DFT results

Q: What does AM05 give for BaMn2As2O [P4/mmm] (spins parallel)?
A: The density of states within about 0.4 eV of the Fermi level is 0.569 states/eV per atom, the spin polarisation near the Fermi level is -30.21 % and the largest spin moment on one atom is 2.752 μB.

Task: estimate the DD-PBE0 result for C5H7N11O6 [P-1] (at 0.5 GPa).
Answer: calculated band gap 4.3 eV

Q: What does r²SCAN+U give for MnSn3(PO4)4 [Pm]?
A: The field gradient Vzz (Mn) is -4.69 ×10²¹ V/m², the field gradient's asymmetry (Mn) is 0.78, the quadrupole coupling size (Mn) is 37.4 MHz and the highest NQR line (Mn) is 10.3 MHz.

Q: What does r²SCAN+U give for CoKNa2O4 [I-42m]?
A: The calculated least direct gap is 1.15 eV.

Q: What does r2SCAN meta-GGA give for Ruddlesden-Popper IrO4Sr2?
A: The volume at 300 K is 14.04 Å³/atom, the density at 300 K is 7.29 g/cm³, the static bulk modulus is 142 GPa and the bulk modulus at 0 K is 138 GPa.
In the lab, it shows a volume of 13.89 Å³/atom (diffraction) and a bulk modulus of 162 GPa (20 K, synchrotron powder XRD in a diamond anvil cell with helium).

Q: What does r2SCAN meta-GGA give for CaPPt5 [P4/mmm]?
A: The field gradient Vzz (Ca) is -0.16 ×10²¹ V/m², the field gradient's asymmetry (Ca) is 0.00, the quadrupole coupling size (Ca) is 0.161 MHz, the highest NQR line (Ca) is 0.034 MHz, the field gradient Vzz (P) is 1.35 ×10²¹ V/m² and the field gradient's asymmetry (P) is 0.00.

Task: estimate the HSE06 + SOC result for an InP/In0.5625Ga0.4375As0.9375P0.0625 heterostructure on a (001) InP substrate.
Answer: electron barrier from the first layer into the second -0.310 eV, hole barrier from the first layer into the second -0.415 eV, calculated first layer's gap 1.38 eV and calculated second layer's gap 0.659 eV

Q: What does r²SCAN+U give for NaO11V6 [Cmc21]?
A: The electron density of states mass is 8.2 m_e, the effective density of conduction states at 300 K is 5.9e+20 per cm³, the distance to the next conduction band of its spin is 0.00 eV, the distance to the conduction bottom of the other spin is 0.75 eV, the hole mass is 5.8 m_e and the hole density of states mass is 4.6 m_e.

Q: What does rVV10 give for CH7B3O [P-1]?
A: The lattice constant a is 5.524 Å, the lattice constant b is 5.562 Å, the lattice constant c is 7.963 Å, the density is 0.989 g/cm³ and the mean distance to the nearest neighbour is 1.201 Å.

Task: estimate the HSE06 hybrid DFT result for Ga4Al2PSb5 [R3] (-1.5% biaxial strain in the (10-10) plane).
Answer: volume 27 Å³ per atom

Task: estimate the HSE06+D3(BJ) result for S5Se3V4 [Cm] (remark: doubtful).
Answer: formation energy -1.0 eV per atom

Task: estimate the MACE-MPA-0 (machine-learned potential) result for Co3NPt [Pm-3m].
Answer: formation energy -0.1 eV per atom

Q: What does r2SCAN meta-GGA give for AlCu2Y3 [P4/mmm]?
A: The nearest neighbours (Y–Cu) is 2.98 Å and the nearest neighbours (Y–Al) is 3.12 Å.

Q: What does r²SCAN+rVV10 give for Dy5GeSe4 [I4/m]?
A: The density is 8.42 g/cm³, the energy above competing phases is 0 meV/atom and the states at Fermi level is 0.36 per eV per atom.

Task: estimate the HSE06 hybrid DFT result for CrAlSi [Fdd2].
Answer: calculated gap of one spin 1.30 eV

Q: What does r2SCAN meta-GGA give for Co6Ge4La [P-6m2]?
A: The electrons per atom (filled shells, Ge 4s) is 1.4, the band centre from the Fermi level (filled shells, Ge 4s) is -9.27 eV, the electrons per atom (filled shells, Ge 4p) is 3.0 and the band centre from the Fermi level (filled shells, Ge 4p) is -3.82 eV.

Task: estimate the HSE06 hybrid DFT result for Be4P3Rb [P4/mmm].
Answer: calculated band gap 1.4 eV

Task: estimate the r²SCAN+rVV10 result for Ca2HfO13Si3Y2 [P-1].
Answer: shear modulus 67 GPa and Young's modulus 173 GPa

Q: What does HSE06 hybrid DFT give for Ba2MgMoO6 [Fm-3m]?
A: The calculated least direct gap is 3.51 eV and the calculated band gap with spin-orbit coupling is 3.45 eV.
Measurements on it find a band gap of 2.7 eV (powder, diffuse reflectance).

Task: estimate the r²SCAN+rVV10 result for melt-quenched amorphous (La2O3)0.235(TiO2)0.407(HfO2)0.358 (remark: a learned potential made the glass; this method failed its lab check; its conductivities tend to be low).
Answer: Allen-Feldman thermal conductivity (600 K) 0.902 W/(m K)

Q: What does r²SCAN with the coupling to phonons give for CaCu10Zn2 [Fmmm]?
A: The Sommerfeld coefficient γ in r2SCAN, with any correction for spin-orbit coupling is 12.82 mJ/(mol K²).

Q: What does r2SCAN meta-GGA give for As2NbO8Tl [P-3m1]?
A: The energy above hull is 38 meV/atom, the cohesive energy is 4.80 eV/atom, the density is 4.68 g/cm³ and the formation energy with spin-orbit coupling is -1.697 eV/atom.

Task: estimate the r2SCAN meta-GGA result for orthorhombic Cu2GeS4Zn.
Answer: electronic permittivity 7.71, ionic permittivity 2.09, refractive index 2.78, birefringence 0.150, reflectance below the gap 0.221 and electronic polarisability 24.5 Å³ per formula unit
Experiment gives Cu2GeS4Zn (I-4) a refractive index of 2.65 (at 886 nm, variable-angle spectroscopic ellipsometry). Experiment gives Cu2GeS4Zn (phase not stated) an electronic permittivity of 6.3 (Sellmeier extrapolation to infinite wavelength, spectroscopic ellipsometry).

Task: estimate the r2SCAN meta-GGA result for C2NbSc2 [R-3m].
Answer: calculated band gap 0.0 eV

Task: estimate the r2SCAN meta-GGA result for CsF6K2Sc [P21/c].
Answer: electrons per atom (filled shells, Cs 5p) 5.9, band centre from the valence band top (filled shells, Cs 5p) -4.63 eV, electrons per atom (filled shells, K 3p) 6.0, band centre from the valence band top (filled shells, K 3p) -9.50 eV, electrons per atom (filled shells, Sc 3d) 1.0 and band centre from the valence band top (filled shells, Sc 3d) -1.46 eV

Task: estimate the r2SCAN meta-GGA result for Co2P4Zr9 [P4/mbm].
Answer: log moment slope with log volume 2.14 and hydrostatic bulk modulus 142 GPa

Q: What does r²SCAN+U give for Rb2BaPu2O7 [I4/mmm]?
A: The net magnetic moment is 0.0 μB per atom.

Q: What does r2SCAN meta-GGA give for OSY [Cmce]?
A: The calculated band gap is 1.5 eV.

Task: estimate the r2SCAN meta-GGA result for Ir2Nd5 [C2/c].
Answer: plasma frequency 2.05 eV, rms Fermi velocity 2.23 ×10⁵ m/s, resistivity times mean free path 27.8 ×10⁻¹⁶ Ω m², lowest plasma frequency 1.98 eV, highest plasma frequency 2.12 eV and resistivity times mean free path along best axis 26.6 ×10⁻¹⁶ Ω m²

Task: estimate the r2SCAN meta-GGA result for GaIrRhY2 [Imm2].
Answer: field gradient Vzz (Y) -6.37 ×10²¹ V/m², field gradient's asymmetry (Y) 0.48, field gradient Vzz (Rh) -16.3 ×10²¹ V/m², field gradient's asymmetry (Rh) 0.82, field gradient Vzz (Ga) 12.6 ×10²¹ V/m² and field gradient's asymmetry (Ga) 0.58

Task: estimate the DFT (PBEsol) result for BaSrSe2O6 [R-3] (+0.5% uniaxial strain along [1-100]) (remark: without LO-TO splitting).
Answer: highest zone-center phonon frequency 767 cm⁻¹

Q: What does vdW-DF give for La2BiO2 [I4/mmm]?
A: The calculated band gap is 0.0 eV.